Values from experiment

| composition | unit cell volume, measured |
|---|---|
| MnH7C2NCl2O2 (C2/c, Z = 8, 293 K, diffraction) | 1390 Å³, or 11.58 Å³ per atom |
| Ca3Cr2(SiO4)3 (garnet, Ia-3d, Z = 8) | 1750 Å³, or 10.94 Å³ per atom |
| EuCu4As2 (R-3m, hexagonal axes, Z = 3, diffraction) | 350.9 Å³, or 16.71 Å³ per atom |
| MgMnGe (P4/nmm, 6 atoms per cell, diffraction) | 102.9 Å³, or 17.15 Å³ per atom |
| C16H18Br2N2NiO2S4 (P-1, Z = 1, 293 K, diffraction) | 566.6 Å³, or 12.59 Å³ per atom |
| Cs2MnSnTe4 (Fddd, 64 atoms per cell, diffraction) | 2667 Å³, or 41.67 Å³ per atom |
| K2TiSi3H2O10 (P212121, 72 atoms per cell, 293 K, diffraction) | 920.7 Å³, or 12.79 Å³ per atom |
| MnSi (B20, P213, 8 atoms per cell, powder, 298 K, XRD Rietveld refinement) | 94.69 Å³, or 11.84 Å³ per atom |